Simulation summary

| Compound | Space group | Case | experimental value | Theory | Remark | Cell volume per atom [Å^3/atom] |
|---|---|---|---|---|---|---|
| tetragonal Al2Ru3TaTi4 | P4mm | - | - | MACE-MPA-0 (machine-learned potential) | - | 15.4 |
| orthorhombic GaAu6Sr4Si | Fmm2 | - | - | PET-MAD-S 1.6 (machine-learned potential) | - | 25.3 |
| tetragonal CuPt3 | I4/mmm | - | - | HSE03 | - | 14.5 |
| TaRu3C | Pm-3m | - | - | r²SCAN | - | 13.1 |
| orthorhombic In6Br5Cl | Immm | - | - | r²SCAN+rVV10 | - | 29.6 |
| tetragonal Ru3NbTa2 | P4/mmm | - | - | PET-MAD-S 1.6 (machine-learned potential) | - | 15.9 |
| trigonal NiCuPbF6 | P-31c | - | - | r²SCAN+U | - | 14.2 |
| Ti3Mo2Pt | P4/mmm | at 4 GPa | - | GGA-PBEsol | - | 15.0 |
| β-InSe | - | +1% [11-20] uniaxial strain | - | PET-OMAD-S+D3(BJ) (machine-learned potential) | - | 27.6 |
| monoclinic Pb2Ag2BrCl5 | Cm | - | - | HSEsol | - | 32.1 |
| trigonal Hg2ZnSSe2 | P3m1 | - | - | GGA-PBEsol | - | 20.5 |
| monoclinic CdAg2SiSe2S2 | C2 | - | - | r²SCAN | - | 23.9 |
| hexagonal MnLa4Si3O13 | P6_3 | - | - | r²SCAN+U | - | 13.4 |
| trigonal ScPt2Ba3O9 | P-3m1 | - | - | r²SCAN | - | 13.5 |
| Nb3Se4 | P63/m | - | volume 21.48 Å³/atom (diffraction) | r²SCAN+rVV10 | - | 21.7 |
| Ba2RhVO6 | Fm-3m | - | - | PET-MAD-S 1.6 (machine-learned potential) | - | 12.4 |
| Bi2STeBr2 | P3m1 | - | - | LDA | - | 30.5 |
| tetragonal AlZn2Ir | I4/mmm | - | - | r²SCAN | - | 13.7 |
| TbZnSn2 | P4/nmm | - | - | SevenNet-0 (machine-learned potential) | - | 23.7 |
| tetragonal GaCuW4 | I422 | - | - | LDA | - | 14.4 |
| rhombohedral ZrHf3Sc4N8 | R-3m | - | - | r²SCAN | - | 11.5 |
| orthorhombic Hg3ZnS3Te | Pmn2_1 | - | - | HSEsol | - | 25.4 |
| orthorhombic Zn4HgTe5 | Imm2 | - | - | SG4 | - | 29.1 |
| LaBiSn2O7 | Fd-3m | random alloy | - | r²SCAN | The cell didn't keep the structure that is given, since the atoms of one kind of site moved 0.26 Å together, so its values are those of a distorted form | 14.0 |
| monoclinic Al11FeY | C2/m | - | - | r²SCAN | - | 16.4 |
| La3Ni2Au | P4/mmm | - | - | HSE | - | 23.7 |
| monoclinic Ag2Ba2S2Se | C2/m | - | - | PET-OMat-S (machine-learned potential) | - | 29.4 |
| monoclinic Zr4CsO3N3 | P2_1/m | - | - | r²SCAN | - | 16.4 |
| monoclinic AcLaCs2O4 | P2/m | - | - | r²SCAN | - | 22.1 |
| monoclinic Rb2SiGeH6 | Pm | - | - | GGA-PBEsol | - | 17.5 |
| Ra2AmSnO6 | Fm-3m | - | - | r²SCAN | - | 16.0 |
| NaMg2InSeS3 | Cm | - | - | PET-OMAD-S (machine-learned potential) | - | 25.2 |